Calculated properties

## 3C-silver, under biaxial strain of -1.5% in the (001) plane
EAM (force field) results
V/N: 17 Å^3/atom
measured: unstrained Ag (Fm-3m): volume = 17.05 Å³/atom (293 K, diffraction)

## HClO₃ (P1, no. 1)
r2SCAN+D4 results
ρ: 1.96 g/cm³
signed distance to the hull of all other phases (positive above): 272 meV atom⁻¹

## Ca3TeO6 (P21/c)
diffusion Monte Carlo on cohesion (with LDA's fixed nodes, against r2SCAN) results
cohesive energy correction ΔE_coh from diffusion quantum Monte Carlo: -0.23 eV/atom

## Sr₈O₁₈ (P1̄, no. 2)
r²SCAN results
net magnetization: 0.0 Bohr magnetons per atom

## Ga₁₁Hg₇Ge₇P₂₅ (P1, no. 1)
r²SCAN results
calculated bandgap energy: 1.1 eV

## IrAsSe (Pca2₁, no. 29)
r2SCAN+rVV10 results
net magnetization: 0.0 Bohr magnetons per atom

## I-gold(I) bromide
HSE06 results
calculated direct band gap: 2.45 eV

## AlVO4 (P-1)
r²SCAN results
ΔEf: -2.9 eV/atom